When HfS8Sn2V (space group P3m1) (under biaxial strain of +1% in the (0001) plane, other dimensions fixed) is calculated with LDA, the calculated E_gap is 0.0 eV.

We ran r²SCAN on Ba2H7InO7 (space group C2/c) and found that its calculated E_gap is 4.4 eV.

We ran r²SCAN on Ag2Au2Cu7 (space group P-1) and found that its calculated E_gap is 0.0 eV.

We ran HSE06 on OSn (space group Cmcm) and found that its calculated E_gap is 1.8 eV. When OSn (P4/nmm) is measured, the band gap is 0.7 eV.

We ran r²SCAN on F3Fr2Rb (space group Immm) and found that its calculated E_gap is 5.4 eV.

When CaIr2GaAs (space group P4/nmm) is calculated with HSE06, the calculated E_gap is 0.0 eV.

We ran HSE06 on BeS2Zn (space group Cm) and found that its calculated E_gap is 4.1 eV.

When Ba6HORb2Sb5 (space group I4/mcm) is calculated with HSE06, the calculated E_gap is 1.5 eV.

When SSeW (space group P-3m1) is calculated with HSE06+D3, the calculated E_gap is 1.1 eV. In the lab, SSeW (P3m1) shows an optical gap of 1.9 eV (film, 1 layer, 0 K, photoluminescence).

When Hf3ZrN4O2 (space group Amm2) is calculated with N12-SX, the calculated E_gap is 3.0 eV.

When CsH3O8Se2 (space group P2_1/c) is calculated with r²SCAN, the calculated E_gap is 4.7 eV.

We ran r²SCAN on Ag7Au (space group Fm-3m) and found that its calculated E_gap is 0.0 eV.

We ran PBEsol+DMFT on CaN4SrTi2 (space group P4mm) and found that its calculated E_gap is 1.7 eV.

When ClHHfTe (space group R3m) is calculated with HSE06, the calculated E_gap is 2.3 eV.

When AgO2Sr (space group C2/m) is calculated with r²SCAN+D3(BJ), the calculated E_gap is 0.8 eV.

We ran DD-RSH-CAM with spin-orbit coupling on LiTaO2 (space group P63/mmc) and found that its calculated E_gap is 2.7 eV.

We ran HSE06 on Cs5FeO4 (space group P2_1/c) and found that its calculated E_gap is 3.0 eV.

We ran PBEsol on AlAs3In2 (space group P3m1) and found that its calculated E_gap is 0.2 eV.

When La3Ni2O7 (space group Cmcm) is calculated with r²SCAN, the calculated E_gap is 0.4 eV.

When Al9NbTi2 (space group P-3m1) is calculated with HSEsol, the calculated E_gap is 0.0 eV.

We ran HSE06 on PtS3Se3Sn2 (space group Cm) and found that its calculated E_gap is 1.7 eV.

When CoTi8Zn3 (space group P4/mmm) (under +4.5% shear between [110] and [001]) is calculated with AM05, the calculated E_gap is 0.0 eV.

We ran HSE06 on AgF6Mg2 (space group P4_2/mnm) and found that its calculated E_gap is 2.6 eV.

We ran HSE06 on Bi2MgO6Ru (space group P2_1/c) and found that its calculated E_gap is 2.1 eV.